According to r²SCAN+rVV10, a-Se-S-Ge (31 at.% S and 13 at.% Ge, balance Se) (remark: a learned potential made the glass) has a Born effective charge averaged over Ge atoms of 2.43 e, a Born effective charge averaged over S atoms of -0.66 e and a Born effective charge averaged over Se atoms of -0.19 e.
According to r²SCAN+rVV10, orthorhombic Rb2HgBrCl3 [Immm] has a ΔEf of -1.58 eV atom⁻¹.
According to PET-MAD-S 1.6 (machine-learned potential), orthorhombic AlInGa2As3Sb [Amm2] (+1.5% (001) biaxial strain) has a strain-induced change in total energy of 3.078 meV atom⁻¹ and an average of the two in-plane principal stresses (tension taken as positive) of 1.265 GPa.
According to HSE06 hybrid DFT, K3LaY2Te6 [C2/m] has a calculated band gap of 2.06 eV.
According to HSE06 hybrid DFT, rhombohedral GaAlO3 [R32] has a calculated minimum direct energy gap of 6.17 eV and a bandgap calculated with spin–orbit coupling (SOC) of 6.02 eV. When GaAlO3 (alloy, R-3c) is measured, the band gap is 6.45 eV (film, XPS energy-loss onset).
According to HSE06 hybrid DFT, Dy4Zr3O12 [P-1] (remark: 4f levels left out) has a calculated band gap of 5.83 eV.
At the r²SCAN+rVV10 level, rhombohedral C22H28Cl6O9 [R3m] shows an average partial charge on carbon by Bader partitioning of 0.30 e, an average partial charge on hydrogen by Bader partitioning of 0.20 e, an average partial charge on oxygen by Bader partitioning of -1.17 e and an average partial charge on chlorine by Bader partitioning of -0.26 e.
According to r2SCAN meta-GGA, triclinic Cu2InAlSeS3 [P1] (remark: signs depend on the cell's orientation) has a piezoelectric modulus d31 of 0.3 pC/N, a piezoelectric modulus d32 of -0.2 pC/N, a piezoelectric modulus d33 of 0.0 pC/N, a piezoelectric modulus d34 of -0.1 pC/N, a piezoelectric modulus d35 of -0.2 pC/N and a piezoelectric modulus d36 of 5.2 pC/N.
At the r²SCAN+U level, Ag3Ni3PtO8 [C2/m] shows a total spin mag. moment incl. SO coupling of 3.03 μB per formula unit.
According to r²SCAN with HSE06 band edges, a missing Ca atom (VCa) in orthorhombic CaAl4S7 [Pmn21] (remark: further charges may be stable) has a ZPL position for electron capture by a center of charge -1 of 2.85 eV, a reorganization energy for electron capture by the q = -1 defect of 0.40 eV, an avg. phonon energy (e⁻ capture at q = -1) of 48 meV, a S (Huang–Rhys, lower bound) for e⁻ capture at q = -1 of 8.2, a classical electron capture barrier ΔEb (initial charge -1) of 3.78 eV and a peak emission energy Eem for electron capture at charge -1 (if radiative) of 2.45 eV.
According to r2SCAN meta-GGA, monoclinic K5Eu2Si4O13F [P21/m] has a formation energy relative to the convex hull of 0.0 meV atom⁻¹, a cohesive energy of 5.49 eV atom⁻¹ and a density ρ of 3.65 g/cc.
At the r2SCAN meta-GGA level, trigonal MgCu8Ga3 [P3m1] shows a Mg-site Vzz of -0.36 ×10²¹ V/m², a Mg quadrupolar asymmetry parameter ηQ of 0.00, an unsigned quadrupole coupling constant (QCC) of Mg of 1.71 MHz and a highest nuclear quadrupole resonance frequency of magnesium of 0.513 MHz.
At the r²SCAN with HSE06 band edges level, a Mo-for-As substitution (MoAs) in cristobalite-type boron arsenate shows a FWHM at 300 K of the luminescence from hole capture by a centre of charge 0 of 0.85 eV.
At the r2SCAN meta-GGA level, tetragonal YPtIn6 [P4/mmm] shows a width of the hyperbolic frequency range of 0.00 eV and a mean imaginary part of the interband dielectric function from 800 to 2500 nm of 50.
According to r2SCAN meta-GGA, cubic Fr2ScInF6 [Fm-3m] has a n(F 2p) per atom summed over filled states of 5.7 and a centroid of the occupied F 2p PDOS (E_VBM = 0) of -3.64 eV.
At the r2SCAN meta-GGA level, tetragonal Sr2Au4Zn3Bi [P-4m2] shows a n(Bi 6p) per atom summed over filled states of 4.1 and a normalized first moment of the occupied Bi 6p projected density of states about EF of -3.13 eV.
At the r2SCAN meta-GGA level, CeAgAsO [P4/nmm] shows a distance between the nearest cerium and oxygen atoms of 2.35 Å and a distance between the nearest silver and arsenic atoms of 2.71 Å.
According to r2SCAN meta-GGA, ScPdCuGa [F-43m] has a compression modulus of 128 GPa.
According to HSE06 hybrid DFT, monoclinic NaTl3U2S6 [C2/m] has a calculated minimum direct energy gap of 1.98 eV.
At the HSE12s level, the (11-20) surface of trigonal KAsSeO6 [P312] (t_film = 7.3 Å) shows a surface electron affinity χ of 4.19 eV.
At the r2SCAN meta-GGA level, Cs2RbCo(CN)6 [P21/c] shows a n(Cs 5p) per atom summed over filled states of 6.0, a centroid of the occupied Cs 5p PDOS (E_VBM = 0) of -6.06 eV, a n(Rb 4p) per atom summed over filled states of 6.0, a centroid of the occupied Rb 4p PDOS (E_VBM = 0) of -8.04 eV, a n(Co 3d) per atom summed over filled states of 7.6 and a centroid of the occupied Co 3d PDOS (E_VBM = 0) of -1.46 eV.
According to r²SCAN+rVV10, orthorhombic Cs2RbRhO2 [Pnnm] has an atomic volume of 26.9 Å³ per atom.
At the r2SCAN meta-GGA level, Ca2YMg2Ge2O8(AsO4) [I41/acd] shows a compression modulus of 135 GPa.
At the r2SCAN meta-GGA level, the (111) surface of LaYCuSi3 [Fmmm] (ending in 2 Si over LaY) shows a mean in-plane tensile surface stress of 1.2 N/m.
At the r²SCAN+rVV10 level, monoclinic Pt3SnSe6 [Pm] (NSP calculation) shows a ΔEf of -0.46 eV atom⁻¹.
At the SevenNet-0 (machine-learned potential) level, cubic indium orthoniobate (InNbO4) [F-43m] shows a ΔEf of -2.08 eV atom⁻¹.
At the HSE06 hybrid DFT level, the Ga-Al pair (GaHf–AlHf) in hafnium zirconate (HfZrO4) [Pc] (compositionally ordered alloy) (remark: some electrons of Al_Hf–Ga_Hf(-4) may be the host's own; Al_Hf–Ga_Hf(-4) may not be converged; shallow levels aren't counted) shows a minimum stable defect charge q of -4 e.
At the r²SCAN+SOC level, cubic trisodium bismuthide (Na3Bi) [Fm-3m] (remark: The undoped crystal's own electrons and holes change the coefficient by 10 μV/K or more up to 10¹⁹ per cm³ at 300 K, up to 10²⁰ at 600 K and up to 10²⁰ at 900 K, and the second set's often at heavier doping and lower temperature too. Those values, of which some even have their sign reversed, hang on the gap, and on giving electrons and holes the same relaxation time. r2SCAN can close a real gap. HSE06 gives these bands no gap) shows an intrinsic Seebeck coefficient at 300 K with DOS scattering of -45 μV K⁻¹, an intrinsic Seebeck coefficient at 600 K with DOS scattering of -39 μV K⁻¹ and an intrinsic Seebeck coefficient at 900 K with DOS scattering of -31 μV K⁻¹.
At the r2SCAN meta-GGA level, orthorhombic Ag14AuIn [Amm2] shows a ΔEf of -0.03 eV atom⁻¹.
According to HSE06 hybrid DFT, a Mg-for-Al substitution (Mg_Al) in monoclinic aluminum orthovanadate (AlVO4) [P2/c] (substituted fraction x = 1/4) has a calculated width of the largest electronic gap close to EF of 1.871 eV, a calculated highest occupied to lowest unoccupied eigenvalue gap of 1.871 eV, a net spin magnetization integrated over the cell of 1 μ_B and a maximum spin magnetic moment on a single atom of 0.467 μ_B.
According to r2SCAN meta-GGA, tetragonal TiAgAu2 [P4/mmm] has an Im ε_inter at ħω = 0.5 eV of 45, an Im ε_inter at ħω = 0.75 eV of 41, an Im ε_inter at ħω = 1 eV of 40, an Im ε_inter at ħω = 1.25 eV of 32, an Im ε_inter at ħω = 1.5 eV of 23 and an Im ε_inter at ħω = 2 eV of 13.
According to r2SCAN meta-GGA, cubic Ti2IrPd [Fm-3m] has a R at λ = 450 nm of 42 %, a R at λ = 550 nm of 38 %, a R at λ = 633 nm of 40 % and a R at λ = 650 nm of 42 %.